PBEsol, quasi-harmonic to first order, at constant pressure, with the electrons' part, if any predicts that Zr₂B₂C [No. 166] has a molar heat capacity Cp at 300 K using the PBEsol functional of 87.0 J/(mol K).

Measurements on ScB2 (P6/mmm) find a linear thermal expansion coefficient of 7.1 10⁻⁶/K (293 to 873 K, average over directions). PET-OMAD-S (machine-learned potential) predicts that AlB2-type scandium diboride (ScB2) has a mean linear expansion coefficient α at 300 K of 5.470 ppm/°C, a mode-averaged Grüneisen parameter at T = 300 K of 1.042, a Cp at 300 K of 49.41 J/(mol K) and a S(298.15 K) of 34.62 J/(mol K).

PBEsol, quasi-harmonic to first order, at constant pressure gives ThSiO4 [I41/amd] a molar heat capacity Cp at 300 K using the PBEsol functional of 106.8 J/(mol K).

PBEsol gives Sr₂Pb [No. 62] a lowest zone-centre optic mode frequency (negative when imaginary) of 39.84 cm⁻¹, a mean linear expansion coefficient α at 300 K of 16.77 ppm/°C, a mode-averaged Grüneisen parameter at T = 300 K of 1.034, a Cp at 300 K of 74.94 J/(mol K) and a S(298.15 K) of 152.55 J/(mol K).

PBEsol, harmonic predicts that SrRhGa [No. 129] has an edge ratio ν_high/ν_low of the lowest-frequency vibrational band gap calculated with PBEsol (1 if no gap opens) of 1.1, a PBEsol zero-point energy of 25.6 meV atom⁻¹ and a phonon entropy at 298 K calculated with the PBEsol functional of 114.0 J/(mol K).

Experiment gives CaB2O4 (Pbcn) a standard entropy of 105.9 J/(mol K) (298 K). a learned potential, harmonic, on a structure that the potential relaxed and DFT didn't gives CaB2O4 [Pbcn] (element: Ca) a first phononic band gap edge ratio from a machine-learned interatomic potential (upper/lower, 1 when there is no gap) of 1.11, a MLIP zero-point energy E_ZPE of 111.5 meV atom⁻¹, a vibrational contribution to the entropy at T = 298 K (ML potential) of 102.9 J/(mol K), a calcium phonon band centre from a machine-learned interatomic potential of 213 cm⁻¹ and a MLIP-predicted per-axis RMS thermal displacement of Ca atoms at 298 K of 0.085 Å.

PBEsol predicts that TaRhCo₂ [No. 123] has a lowest zone-centre optic mode frequency (negative when imaginary) of 139.1 cm⁻¹, a mean linear expansion coefficient α at 300 K of 7.694 ppm/°C, a mode-averaged Grüneisen parameter at T = 300 K of 2.030, a Cp at 300 K of 96.64 J/(mol K) and a S(298.15 K) of 119.72 J/(mol K).

PBEsol gives Na₄I₃Br [No. 221] a mean linear expansion coefficient α at 300 K of 49.43 ppm/°C, a mode-averaged Grüneisen parameter at T = 300 K of 2.040, a Cp at 300 K of 213.36 J/(mol K) and a S(298.15 K) of 390.16 J/(mol K).

PBEsol, harmonic, at constant volume gives YAlGe [No. 63] (element: Ge) an isochoric heat capacity at T = 298 K from harmonic lattice dynamics (DFT-PBEsol) of 69.9 J/(mol K).

As measured, CaS (Fm-3m) at ambient pressure has a heat capacity of 47.4 J/(mol K) (300 K) and a standard entropy of 13.5 cal/(mol K) (crystalline solid, 298.15 K, low-temperature calorimetry). As measured, CaS (cubic, Fm-3m) at ambient pressure has a linear thermal expansion coefficient of 14.8 10⁻⁶/K (273 to 1123 K). PET-OMAD-S (machine-learned potential) gives B1 calcium monosulfide (CaS) (at p = 3 GPa) a mean linear expansion coefficient α at 300 K of 13.25 ppm/°C, a mode-averaged Grüneisen parameter at T = 300 K of 1.582, a Cp at 300 K of 46.42 J/(mol K) and a S(298.15 K) of 53.70 J/(mol K).

As measured, AlP (F-43m) has a linear thermal expansion coefficient of 4.5 10⁻⁶/K (300 K), a heat capacity of 10 cal/(mol K) (298 K) and a standard entropy of 11.3 cal/(mol K) (298 K). PBEsol predicts that zinc-blende aluminum monophosphide (AlP) has a mean linear expansion coefficient α at 300 K of 2.849 ppm/°C, a mode-averaged Grüneisen parameter at T = 300 K of 0.444, a Cp at 300 K of 41.30 J/(mol K) and a S(298.15 K) of 42.52 J/(mol K).

PBEsol gives B2 LuZn a mean linear expansion coefficient α at 300 K of 11.84 ppm/°C, a mode-averaged Grüneisen parameter at T = 300 K of 1.306, a Cp at 300 K of 50.56 J/(mol K) and a S(298.15 K) of 88.64 J/(mol K).